DFT results

Sr2MgN2 (Ibam) by HSE → calculated minimum direct band gap 2.03 eV, calculated Eg (with SOC) 2.03 eV
NaCaMgSbO (Pmmm) by HSE → calculated minimum direct band gap 0.34 eV
NpCm2N4 (Pbam) by HSE → calculated minimum direct band gap 1.54 eV
Zn7Be7Se10S4 (Cc) by HSE → calculated minimum direct band gap 3.64 eV
K6U5O15(AsO4)2 (P2_1/c) by HSE → calculated minimum direct band gap 3.85 eV, calculated Eg (with SOC) 3.43 eV
Fr2KLaF6 (Fm-3m) by HSE → calculated minimum direct band gap 7.82 eV, calculated Eg (with SOC) 7.68 eV, calculated direct band gap with SOC 7.68 eV
C3H7NO2S (P2_1/c) by r2SCAN+rVV10 → calculated minimum direct band gap 4.55 eV
TlAgHfSe3 (P2_1/m) by r2SCAN+rVV10 → calculated minimum direct band gap 1.07 eV, calculated Eg (with SOC) 0.95 eV
La2PuTaN5 (Cmc2_1) by HSE → calculated minimum direct band gap 1.73 eV
Sr2ZnO2BrCl (I4mm) by HSE → calculated minimum direct band gap 4.91 eV, calculated Eg (with SOC) 3.25 eV
K2U3O8(TeO3)2 (P-1) by HSE → calculated minimum direct band gap 3.96 eV, calculated Eg (with SOC) 3.53 eV, calculated direct band gap with SOC 3.63 eV
Na2GeS3 (P2_1/c) by HSE → calculated minimum direct band gap 3.65 eV, calculated Eg (with SOC) 3.65 eV
BaTiO3 (C2/m) by HSE → calculated minimum direct band gap 5.44 eV, calculated Eg (with SOC) 5.35 eV [lab value: BaTiO3 (tetragonal, P4mm): smallest direct gap = 3.05 eV (single crystal, 298 K, from k^2 extrapolation, optical absorption edge), band gap = 3.2 eV]
C14H26CdN2O14S2 (P-1) by HSE → calculated minimum direct band gap 3.61 eV, calculated Eg (with SOC) 3.39 eV
CsNaAl2Br8 (R-3) by HSE → calculated minimum direct band gap 5.66 eV, calculated Eg (with SOC) 5.52 eV, calculated direct band gap with SOC 5.52 eV
chalcopyrite AgAlSe2 (I-42d), r2SCAN-optimized structure by G0W0@HSE06 → calculated minimum direct band gap 2.84 eV [lab value: band gap = 2.7 eV (powder, diffuse reflectance)]